* SrO2 [P42/mnm]: r2SCAN meta-GGA nearest neighbours (O–O) 1.46 Å, nearest neighbours (Sr–O) 2.34 Å
* Cs3TeO4F [P-43m], +1.5% biaxial strain in the (111) plane: r2SCAN meta-GGA lattice constant a 6.218 Å, density 4.211 g/cm³, mean distance to the nearest neighbour 2.376 Å, shortest distance from F to its first shell of neighbours 3.072 Å, longest distance from F to its first shell of neighbours 3.146 Å, strain normal to the (111) plane -1.208 %
* intermetallic BaNiIn4 [Pmma]: r2SCAN meta-GGA interband ε2 (3 eV) 14, interband ε2 (5 eV) 4.9
* strontium indium arsenide (SrIn2As2) [P63/mmc]: r²SCAN0 lattice constant a 4.225 Å, lattice constant c 18.161 Å; vs measured: a = 4.222, c = 18.11 Å (hexagonal EuIn2P2 type, single crystal, 200 K, single-crystal X-ray diffraction)